The measured atomic electron affinity of scandium (Sc) is 0.18 eV.

Titanium (Ti) has an atomic electron affinity of 0.076 eV.